Calculated properties

RbNb<sub>2</sub>PS<sub>10</sub> (space group #7) (calculated at 300 K) was studied in DFT (r2SCAN), where its lattice thermal conductivity (a) equals 0.30 W/(m K), its lattice thermal conductivity (b) equals 0.25 W/(m K) and its lattice thermal conductivity (c) equals 1.1 W/(m K).

LiVP<sub>2</sub>O<sub>7</sub> (lithium vanadium pyrophosphate) (space group #4) (calculated at 300 K) was studied in r2SCAN+U, where its lattice thermal conductivity (a) equals 6.2 W/(m K), its lattice thermal conductivity (b) equals 5.4 W/(m K) and its lattice thermal conductivity (c) equals 5.1 W/(m K).

Ag5BS4 (space group Pmmn) (at 300 K) was studied in DFT (r2SCAN), where its lattice thermal conductivity equals 0.68 W/(m K), its isotopically pure lattice thermal conductivity equals 0.69 W/(m K), its lattice thermal conductivity in 100 nm grains equals 0.64 W/(m K), its lattice thermal diffusivity equals 0.34 mm²/s, its isochoric heat capacity equals 2.01 MJ/(m³ K) and its heat capacity weighted anharmonic linewidth percent of frequency equals 7.6.

Within r2SCAN+rVV10, Al2SbTe4 (space group P4/nnc) (at 600 K) is found to have a lattice thermal conductivity (a) of 0.72 W/(m K), a lattice thermal conductivity (b) of 0.72 W/(m K) and a lattice thermal conductivity (c) of 1.3 W/(m K).

CoCrO4 (space group Cmcm) (at 300 K) was studied in r2SCAN+U, where its lattice thermal conductivity (a) equals 11 W/(m K), its lattice thermal conductivity (b) equals 7.5 W/(m K) and its lattice thermal conductivity (c) equals 7.4 W/(m K).

Within DFT (r2SCAN), Sr3BN3 (space group P4/mmm) (at 600 K) is found to have a lattice thermal conductivity of 2.2 W/(m K), an isotopically pure lattice thermal conductivity of 2.2 W/(m K), a lattice thermal conductivity in 100 nm grains of 2.0 W/(m K), a lattice thermal diffusivity of 1.0 mm²/s, an isochoric heat capacity of 2.16 MJ/(m³ K) and a heat capacity weighted anharmonic linewidth percent of frequency of 6.7.

Within r2SCAN+U, Sr<sub>3</sub>ZnNiO<sub>6</sub> (space group #167) (calculated at 600 K) is found to have a lattice thermal conductivity (a) of 2.2 W/(m K), a lattice thermal conductivity (b) of 2.2 W/(m K) and a lattice thermal conductivity (c) of 3.0 W/(m K).

full-Heusler Ba<sub>2</sub>AuSb (calculated at 300 K) was studied in r2SCAN+rVV10, where its lattice thermal conductivity equals 0.62 W/(m K), its isotopically pure lattice thermal conductivity equals 0.62 W/(m K), its lattice thermal conductivity in 100 nm grains equals 0.52 W/(m K), its lattice thermal diffusivity equals 0.52 mm²/s, its isochoric heat capacity equals 1.19 MJ/(m³ K) and its heat capacity weighted anharmonic linewidth percent of frequency equals 7.3.

ordered Mg<sub>0.5</sub>Cd<sub>0.5</sub>S (space group #156) (calculated at 300 K) was studied in DFT (r2SCAN), where its lattice thermal conductivity equals 14 W/(m K), its isotopically pure lattice thermal conductivity equals 14 W/(m K), its lattice thermal conductivity in 100 nm grains equals 7.0 W/(m K), its lattice thermal diffusivity equals 8.8 mm²/s, its isochoric heat capacity equals 1.56 MJ/(m³ K) and its heat capacity weighted anharmonic linewidth percent of frequency equals 1.1.

NaMnAs (space group #129) (calculated at 600 K) was studied in DFT (r2SCAN), where its lattice thermal conductivity equals 2.1 W/(m K), its isotopically pure lattice thermal conductivity equals 2.1 W/(m K), its lattice thermal conductivity in 100 nm grains equals 1.7 W/(m K), its lattice thermal diffusivity equals 1.0 mm²/s, its isochoric heat capacity equals 2.00 MJ/(m³ K) and its heat capacity weighted anharmonic linewidth percent of frequency equals 3.1.

Within DFT (r2SCAN), langasite-type Ca<sub>3</sub>Al<sub>3</sub>NbSi<sub>2</sub>O<sub>14</sub> (calculated at 300 K) is found to have a lattice thermal conductivity (a) of 1.7 W/(m K), a lattice thermal conductivity (b) of 1.7 W/(m K) and a lattice thermal conductivity (c) of 2.0 W/(m K).

Within DFT (r2SCAN), Na2Ho2B2TeO10 (space group P21/c) (at 600 K) is found to have a lattice thermal conductivity of 1.9 W/(m K), an isotopically pure lattice thermal conductivity of 1.9 W/(m K), a lattice thermal conductivity in 100 nm grains of 1.6 W/(m K), a lattice thermal diffusivity of 0.62 mm²/s, an isochoric heat capacity of 3.07 MJ/(m³ K) and a heat capacity weighted anharmonic linewidth percent of frequency of 5.4.

CoGa2TiO6 (space group R3) (at 600 K) was studied in r2SCAN+U, where its lattice thermal conductivity equals 3.7 W/(m K), its isotopically pure lattice thermal conductivity equals 3.8 W/(m K), its lattice thermal conductivity in 100 nm grains equals 3.1 W/(m K), its lattice thermal diffusivity equals 0.98 mm²/s, its isochoric heat capacity equals 3.83 MJ/(m³ K) and its heat capacity weighted anharmonic linewidth percent of frequency equals 6.1.

Sr<sub>3</sub>MnAs<sub>3</sub> (space group #62) (calculated at 300 K) was studied in r2SCAN+rVV10 (remark: metallic, and in good metals electrons carry most of the heat; the lattice part leaves out scattering by electrons, so may be too high), where its lattice thermal conductivity (a) equals 0.89 W/(m K), its lattice thermal conductivity (b) equals 2.3 W/(m K) and its lattice thermal conductivity (c) equals 1.2 W/(m K).

Within DFT (r2SCAN), Rb<sub>2</sub>Cu<sub>2</sub>TiS<sub>4</sub> (space group #132) (calculated at 600 K) is found to have a lattice thermal conductivity of 0.95 W/(m K), an isotopically pure lattice thermal conductivity of 0.95 W/(m K), a lattice thermal conductivity in 100 nm grains of 0.83 W/(m K), a lattice thermal diffusivity of 0.54 mm²/s, an isochoric heat capacity of 1.75 MJ/(m³ K) and a heat capacity weighted anharmonic linewidth percent of frequency of 6.0.

Within r2SCAN+rVV10, NaHoSe<sub>2</sub> (space group #166) (calculated at 300 K) is found to have a lattice thermal conductivity (a) of 4.8 W/(m K), a lattice thermal conductivity (b) of 4.8 W/(m K) and a lattice thermal conductivity (c) of 1.7 W/(m K).

Within r2SCAN+rVV10, InTe (indium monotelluride) (space group #166) (calculated at 300 K) is found to have a lattice thermal conductivity of 4.9 W/(m K), an isotopically pure lattice thermal conductivity of 5.0 W/(m K), a lattice thermal conductivity in 100 nm grains of 2.6 W/(m K), a lattice thermal diffusivity of 4.4 mm²/s, an isochoric heat capacity of 1.12 MJ/(m³ K) and a heat capacity weighted anharmonic linewidth percent of frequency of 1.2. Measurements on InTe (I4/mcm) find a thermal conductivity of 1 W/(m K) (300 K).

smithsonite (ZnCO3) (space group R-3c) (at 600 K) was studied in DFT (r2SCAN), where its lattice thermal conductivity equals 2.9 W/(m K), its isotopically pure lattice thermal conductivity equals 2.9 W/(m K), its lattice thermal conductivity in 100 nm grains equals 2.5 W/(m K), its lattice thermal diffusivity equals 0.78 mm²/s, its isochoric heat capacity equals 3.67 MJ/(m³ K) and its heat capacity weighted anharmonic linewidth percent of frequency equals 4.6.

Within DFT (r2SCAN), CuTa2O6 (space group P-1) (at 600 K) is found to have a lattice thermal conductivity (a) of 5.8 W/(m K), a lattice thermal conductivity (b) of 5.3 W/(m K) and a lattice thermal conductivity (c) of 4.7 W/(m K).

Within DFT (r2SCAN), bronze-phase titanium dioxide (calculated at 600 K) is found to have a lattice thermal conductivity of 4.5 W/(m K), an isotopically pure lattice thermal conductivity of 4.5 W/(m K), a lattice thermal conductivity in 100 nm grains of 3.6 W/(m K), a lattice thermal diffusivity of 1.4 mm²/s, an isochoric heat capacity of 3.18 MJ/(m³ K) and a heat capacity weighted anharmonic linewidth percent of frequency of 6.7.

Within DFT (r2SCAN), MnGa2AlS6 (space group C2/c) (at 600 K) is found to have a lattice thermal conductivity of 2.3 W/(m K), an isotopically pure lattice thermal conductivity of 2.3 W/(m K), a lattice thermal conductivity in 100 nm grains of 1.6 W/(m K), a lattice thermal diffusivity of 1.1 mm²/s, an isochoric heat capacity of 2.10 MJ/(m³ K) and a heat capacity weighted anharmonic linewidth percent of frequency of 6.8.

Within DFT (r2SCAN), Sr<sub>2</sub>Zr<sub>7</sub>O<sub>16</sub> (space group #148) (calculated at 600 K) is found to have a lattice thermal conductivity of 3.3 W/(m K), an isotopically pure lattice thermal conductivity of 3.3 W/(m K), a lattice thermal conductivity in 100 nm grains of 2.8 W/(m K), a lattice thermal diffusivity of 1.1 mm²/s, an isochoric heat capacity of 3.02 MJ/(m³ K) and a heat capacity weighted anharmonic linewidth percent of frequency of 5.1.

CrVO4-type InPO4 (space group Cmcm) (at 300 K) was studied in DFT (r2SCAN), where its lattice thermal conductivity (a) equals 14 W/(m K), its lattice thermal conductivity (b) equals 7.6 W/(m K) and its lattice thermal conductivity (c) equals 9.4 W/(m K).

Within r2SCAN+U, Mn<sub>5</sub>O<sub>8</sub> (space group #12) (calculated at 300 K) is found to have a lattice thermal conductivity (a) of 11 W/(m K), a lattice thermal conductivity (b) of 15 W/(m K) and a lattice thermal conductivity (c) of 16 W/(m K).

Within DFT (r2SCAN), MnFe<sub>4</sub>SiB<sub>2</sub> (space group #140) (calculated at 600 K) (remark: metallic, and in good metals electrons carry most of the heat; the lattice part leaves out scattering by electrons, so may be too high) is found to have a lattice thermal conductivity (a) of 7.4 W/(m K), a lattice thermal conductivity (b) of 7.4 W/(m K) and a lattice thermal conductivity (c) of 7.5 W/(m K).

Pr3Si2O7Cl3 (space group P21) (at 300 K) was studied in DFT (r2SCAN), where its lattice thermal conductivity (a) equals 1.7 W/(m K), its lattice thermal conductivity (b) equals 1.2 W/(m K) and its lattice thermal conductivity (c) equals 1.5 W/(m K).

Within r2SCAN+rVV10, SrBi<sub>2</sub>Te<sub>4</sub> (space group #166) (calculated at 300 K) is found to have a lattice thermal conductivity of 1.9 W/(m K), an isotopically pure lattice thermal conductivity of 1.9 W/(m K), a lattice thermal conductivity in 100 nm grains of 1.3 W/(m K), a lattice thermal diffusivity of 1.6 mm²/s, an isochoric heat capacity of 1.14 MJ/(m³ K) and a heat capacity weighted anharmonic linewidth percent of frequency of 1.9.

Within DFT (r2SCAN), Cr<sub>2</sub>HfS<sub>4</sub> (space group #12) (calculated at 300 K) (remark: metallic, and in good metals electrons carry most of the heat; the lattice part leaves out scattering by electrons, so may be too high) is found to have a lattice thermal conductivity (a) of 3.0 W/(m K), a lattice thermal conductivity (b) of 3.6 W/(m K) and a lattice thermal conductivity (c) of 2.5 W/(m K).

α-potassium gadolinium tungstate (calculated at 300 K) was studied in DFT (r2SCAN), where its lattice thermal conductivity (a) equals 2.2 W/(m K), its lattice thermal conductivity (b) equals 2.0 W/(m K) and its lattice thermal conductivity (c) equals 2.9 W/(m K). Measurements on it find a thermal conductivity of 3.3 W/(m K) (298 K, undoped) and a thermal conductivity of 3.3 W/(m K) (295 K).

ordered Sn<sub>0.25</sub>Ge<sub>0.75</sub>O<sub>2</sub> (space group #71) (calculated at 300 K) was studied in DFT (r2SCAN), where its lattice thermal conductivity (a) equals 29 W/(m K), its lattice thermal conductivity (b) equals 23 W/(m K) and its lattice thermal conductivity (c) equals 16 W/(m K).

Ba<sub>4</sub>HfAs<sub>4</sub> (space group #137) (calculated at 300 K) was studied in r2SCAN+rVV10, where its lattice thermal conductivity (a) equals 1.3 W/(m K), its lattice thermal conductivity (b) equals 1.3 W/(m K) and its lattice thermal conductivity (c) equals 1.3 W/(m K).

IrSiTe (space group #14) (calculated at 300 K) was studied in DFT (r2SCAN), where its lattice thermal conductivity equals 27 W/(m K), its isotopically pure lattice thermal conductivity equals 28 W/(m K), its lattice thermal conductivity in 100 nm grains equals 11 W/(m K), its lattice thermal diffusivity equals 14 mm²/s, its isochoric heat capacity equals 1.92 MJ/(m³ K) and its heat capacity weighted anharmonic linewidth percent of frequency equals 0.41.